DFT (r2SCAN) run on Sc4RhPd2Zn (R-3m) finished: Sc–Rh nearest-neighbor distance = 2.78 Å, Sc–Pd nearest-neighbor distance = 2.80 Å, Sc–Zn nearest-neighbor distance = 2.87 Å
DFT (r2SCAN) run on CrRh4IrGa2 (P4/mmm, tetragonal) finished: worst-axis ρ_0λ = 22.8 ×10⁻¹⁶ Ω m²
DFT (r2SCAN) run on ZrTi2O6 (Cm, monoclinic) finished: electronic contribution to the dielectric constant = 5.39, ionic permittivity = 29.0, refractive index = 2.32, n_max − n_min = 0.114, sub-bandgap reflectance = 0.158, clamped-ion polarisability = 14.8 Å³ per formula unit
hybrid DFT (HSE06) run on AgNbO(SeO3)2 (Cmcm, orthorhombic) finished: calculated lowest direct bandgap = 2.88 eV, calculated E_g (with SOC) = 2.84 eV; vs measured: band gap 3.12 eV (powder, 295 K, diffuse reflectance)
hybrid DFT (HSE06) run on Mn3Se4 (P6_3/m, hexagonal), NM calculation finished: calculated band gap E_g = 0.00 eV
DFT (r2SCAN) run on ordered Cs0.5Na0.5C (Pbcm, orthorhombic) finished: shear modulus μ = 8.9 GPa, modulus of elasticity = 23.7 GPa, Poisson's ratio = 0.33, D_calc = 3.19 g/cc, modulus of hydrostatic compression = 22.9 GPa, A_U = 0.78
r²SCAN + spin-orbit coupling run on Cu2HgGeSe2S2 (C2), holes (remark: The undoped crystal's own electrons and holes change the coefficient by 10 μV/K or more up to 10¹⁹ per cm³ at 300 K, up to 10²⁰ at 600 K and up to 10²⁰ at 900 K, and the second set's often at heavier doping and lower temperature too. Those values, of which some even have their sign reversed, hang on the gap, and on giving electrons and holes the same relaxation time. r2SCAN usually makes a gap too narrow. HSE06 gives these bands a gap of 0.74 eV) finished: maximum S²σ/τ at 300 K for abs(S) ≥ 100 μV/K = 14 ×10¹⁰ W/(m K² s)
r²SCAN+rVV10 run on In2Te5(II) finished: bulk modulus = 19 GPa
hybrid DFT (HSE06) run on AgSi (Immm, orthorhombic) finished: enthalpy of formation = 0.31 eV per atom
WC run on Pd3InC (Pm-3m, cubic) finished: density of states within about 0.2 eV of the Fermi energy = 0.380 states/eV per atom
HSE06 + spin-orbit coupling run on Ba2MgBiSb (Cmc21) finished: σ/τ (undoped, 600 K) = 0.0012 ×10¹⁸ per Ω m s, σ/τ (undoped, 900 K) = 0.031 ×10¹⁸ per Ω m s
DFT (PBEsol) run on YAgSSe (Cmm2, orthorhombic), neutral yttrium monovacancy (next to 4 S and 2 Se), pure-element reservoirs, 32-atom supercell finished: defect formation energy = 7.51 eV
BSE on r²SCAN run on Cd2PCl2 (P2_1/c, monoclinic) finished: linear dichroism at the P 1s absorption edge = 0.29 Mb, energy of the first P K-edge peak below the conduction band minimum (BSE) = 0.1 eV
DFT (r2SCAN) run on NaMg2IO6 (Pnnm, orthorhombic) finished: energy above hull (E_hull) = 0.0 meV per atom, E_coh = 4.02 eV per atom, D_calc = 4.27 g/cc, heat of formation with spin-orbit effects included = -1.728 eV per atom
DFT (r2SCAN) run on CoPd5Sb3 (Amm2, orthorhombic) finished: bulk modulus = 144 GPa
hybrid DFT (HSE06) run on CoMnFe(PO4)3 (Pm, monoclinic) finished: calculated lowest direct bandgap = 2.34 eV
HSE06 + spin-orbit coupling run on ScAl3C3 (P63/mmc) finished: S_a (undoped, 600 K) = -509 μV/K, S_a (undoped, 900 K) = -381 μV/K, Seebeck coefficient along c at zero doping and T = 600 K = 477 μV/K, Seebeck coefficient along c at zero doping and T = 900 K = 337 μV/K
DFT (r2SCAN) run on Cu4Hg8Ga3IrS16 (I-4) finished: bulk modulus = 69 GPa
DFT (r2SCAN) run on CrMnAs (P4/nmm, tetragonal) finished: enthalpy of formation = -0.30 eV per atom
DFT (r2SCAN) run on MgAu7Al2 (I4/mmm) finished: average volume per atom = 17.9 Å³ per atom
DFT (r2SCAN) run on KHf5Ta3Sb4S24 (P312, trigonal) finished: enthalpy of formation = -1.17 eV per atom
DFT (r2SCAN) run on Ti3Rh5 (Cmmm) finished: ε_2 at 3 eV excluding the intraband (Drude) term = 32, ε_2 at 5 eV excluding the intraband (Drude) term = 10
r²SCAN + spin-orbit coupling run on SrGa2P2 (R-3m, rhombohedral), CB electrons (remark: The undoped crystal's own electrons and holes change the coefficient by 10 μV/K or more up to 10¹⁹ per cm³ at 600 K and up to 10¹⁹ at 900 K, and the second set's often at heavier doping and lower temperature too. Those values hang on the gap, and on giving electrons and holes the same relaxation time. r2SCAN usually makes a gap too narrow. HSE06 gives these bands a gap of 0.56 eV) finished: thermopower S with 1e+18 carriers/cm³ at 900 K = -19 μV/K, thermopower S with 1e+19 carriers/cm³ at 900 K = -172 μV/K, thermopower S with 1e+20 carriers/cm³ at 900 K = -272 μV/K, thermopower S with 1e+21 carriers/cm³ at 900 K = -112 μV/K
DFT (r2SCAN) run on Pb2Hg3SSe4 (R3m) finished: hole conductivity effective mass (directional harmonic mean) = 0.675 m_e
DFT (r2SCAN) run on Ti3MoRh (Cmcm, orthorhombic) finished: Ti 3d contribution to N(E_F) in states per eV per Ti atom = 0.84, Mo 4d contribution to N(E_F) in states per eV per Mo atom = 0.34, Rh 4d contribution to N(E_F) in states per eV per Rh atom = 0.17
DFT (r2SCAN) run on CaAu5Zn (I-4m2, tetragonal) (remark: elastically unstable) finished: D_calc = 13.7 g/cc
MS-PBEl run on ordered SnZnSe1.75Te0.25 (P3m1, trigonal) finished: calculated band gap E_g = 0.00 eV
DFT (r2SCAN) run on BaBi7Ti6O24 (P1) finished: occupation n_5p per Ba atom = 5.9, VBM-referenced center of mass of the occupied Ba 5p partial DOS = -10.17 eV, occupation n_6s per Bi atom = 1.7, VBM-referenced center of mass of the occupied Bi 6s partial DOS = -8.29 eV, occupation n_6p per Bi atom = 1.3, VBM-referenced center of mass of the occupied Bi 6p partial DOS = -3.80 eV
DFT (r2SCAN) run on Ca4PtCu (C2/c, monoclinic) finished: occupation n_5d per Pt atom = 9.5, DOS-weighted average of E − E_F over occupied Pt 5d states = -3.21 eV, occupation n_3d per Cu atom = 9.9, DOS-weighted average of E − E_F over occupied Cu 3d states = -2.85 eV
r²SCAN+rVV10 run on La3SeI7 (P3m1, trigonal) finished: energy above hull (E_hull) = 94 meV per atom, E_coh = 4.09 eV per atom, D_calc = 4.66 g/cc, heat of formation with spin-orbit effects included = -1.754 eV per atom
DFT (r2SCAN) run on Mg14NbZn (P-6m2) finished: mean atoms-in-molecules (AIM) charge on Mg = 0.64 e, mean atoms-in-molecules (AIM) charge on Nb = -6.41 e, mean atoms-in-molecules (AIM) charge on Zn = -2.39 e
DFT (r2SCAN) run on GaCmTeO6 (P-31c, trigonal) finished: largest magnetic moment from the spin density integrated over an atomic sphere = 6.47 μB, average spin splitting in the highest 1 eV of occupied states = 0.006 eV, average spin splitting in the lowest 1 eV of unoccupied states = 0.010 eV, energy of the most stable non-altermagnetic spin configuration with respect to the most stable altermagnetic one = 0.3 meV per magnetic atom